With DFT-HSE06, we obtain for Na₂PtSe₂ (Cmc2₁, #36) (uniaxial strain ∥ [010]: +2.4%) a theoretical energy band gap of 1.87 eV.
With DFT-r2SCAN, we obtain for CaRh₆P₄ (P6̄m2, #187) a formation enthalpy of -0.92 eV atom⁻¹.
With r2SCAN+rVV10 with HSE06 band edges, we obtain for an Ir(111)/Bi₂GeTe₄(0001) stack (remark: this method failed a lab check: a barrier's change between two metals on one substrate) a hole barrier height of 0.622 eV.
Calculations on AuScSnS₃ (Pnma, #62) with DFT-r2SCAN yield a shear elastic modulus of 28.1 GPa, a tensile modulus of 71.7 GPa, a Poisson's ratio ν of 0.28, a density of 5.66 g/cc, a bulk modulus (K) of 51.7 GPa and a universal anisotropy index A^U of 0.72.
With DFT-r2SCAN, we obtain for Li₂RhNpO₆ (P2₁/c, #14) a μ_Rh of 0.52 μB and a μ_Np of -1.06 μB.
With DFT-r2SCAN, we obtain for Ba₃Zn₂Ge₄ (C2/m, #12) a Re(ε) at 633 nm of 8.1 and an ε″(633 nm) of 16.
With DFT-r2SCAN, we obtain for Cs₅RbF₆ (C2/m, #12) a formation enthalpy of -2.85 eV atom⁻¹.
Calculations on TaIrRhAl (I4̄m2, #119) with DFT-PBEsol yield a D(E) averaged from about 0.2 eV below to about 0.2 eV above E_F of 0.371 states/eV per atom, a ⟨v_F⟩ of 3.657 10⁵ m/s, an arithmetic mean of the Voigt and Reuss shear moduli of 91.74 GPa, a Young's modulus E in the Hill approximation of 246.0 GPa, a C11 of 327.4 GPa and a C12 of 230.4 GPa.
With DFT-HSE06, we obtain for oxygen-site germanium (GeO) (site 8 of 8) in SiO₂ (C2/m, #12) (site fraction 1/24) a mean dopant–neighbour distance over the 2 closest atoms of 2.403 Å and a ΔV/V (per-atom volumes) of -4.461 %.
With DFT (LDA), we obtain for C₃H₃BrN₂O₃ (P2₁/m, #11) (under an applied pressure of 4 GPa) a theoretical lowest direct bandgap of 2.778 eV.
Calculations on CaMgGa₄Te₈ (P4̄, #81) with DFT-r2SCAN yield a B_0 of 26 GPa.
Calculations on AlCrO₂Cl₂ (Pmm2, #25) with rVV10 yield a lowest zone-centre optic mode frequency (negative when imaginary) of 104.2 1/cm.
Calculations on Fe7Sb10O18Cl8 (P-1) with r2SCAN+U+rVV10 yield a volume per atom of 17.7 A^3/atom. Measurements on it find a volume of 17.82 Å³/atom (293 K, diffraction).
Calculations on L21-TiNi₂Al (+0.8% biaxial strain parallel to (001)) with LAK yield a volume per atom of 13.0 A^3/atom.
With DFT-r2SCAN, we obtain for Ba2Ag(BO3)2 (C2/m) a hydrostatic pressure coefficient of the energy gap of 0.1 meV/GPa, a theoretical band gap volume deformation potential of 0.00 eV, a theoretical rate of change of the minimum vertical gap with the natural logarithm of volume of -0.66 eV, a log-log slope of magnetic moment versus volume of -0.52 and a bulk modulus (K) of 58.5 GPa.
With r2SCAN+rVV10, we obtain for C₁₈H₁₀S₂ (P2₁/c, #14) an EFG V_zz (S) of 18.6 ×10²¹ V/m², an electric field gradient asymmetry η at the sulfur nucleus of 0.99, a magnitude of C_Q(S) of 31.2 MHz and a highest ν_NQR(S) of 18.0 MHz.
With DFT-PBEsol, we obtain for Mg7Zn (P-6m2) (remark: doubtful) a D(E) averaged from about 0.2 eV below to about 0.2 eV above E_F of 0.330 states/eV per atom.
Calculations on Hf2Al3 (Fdd2) with DFT-r2SCAN yield a shear elastic modulus of 74.9 GPa, a tensile modulus of 187 GPa, a Poisson's ratio ν of 0.25, a density of 8.10 g/cc, a bulk modulus (K) of 122 GPa and a universal anisotropy index A^U of 0.36. Measurements on it find a density of 8.036 g/cm³ (X-ray).
With DFT-PBEsol, we obtain for ZrMnRhGe (F-43m) (on the lattice of TiMnRhGe) an arithmetic mean of the Voigt and Reuss shear moduli of 119.6 GPa, a Young's modulus E in the Hill approximation of 319.2 GPa, a C11 of 486.6 GPa, a C12 of 239.2 GPa and a C44 of 116.9 GPa.
With r2SCAN+rVV10, we obtain for Rb₂PaI₅Cl (I4mm, #107) a mean Bader basin volume V_Bader of Rb of 33.4 Å^3, a mean Bader basin volume V_Bader of Pa of 21.5 Å^3, a mean Bader basin volume V_Bader of I of 52.7 Å^3 and a mean Bader basin volume V_Bader of Cl of 38.4 Å^3.
With DFT-r2SCAN, we obtain for NaHgBF₄ (C2/m, #12) a formation enthalpy of -2.65 eV atom⁻¹.
Calculations on a Bi(0001)/ZrSiO₄(101) (zircon type) stack with r2SCAN+rVV10 (remark: this method failed a lab check: a work of adhesion's change between two substrates) yield a work of interfacial separation per unit area of 0.46 J/m2, an adhesion work (no more than twice the surface energy of the metal) of 0.46 J/m2 and a wetting angle θ of 62 degrees.
Calculations on BiInTaO₆ (P4₂nm, #102) with DFT-r2SCAN yield a spectral position of the reflectivity minimum of 430 nm and a R at the reflectance dip of 11 %.
Calculations on VNi2Ga on AlN(000-1) with DFT-r2SCAN yield an interfacial energy of 2.16 J/m2.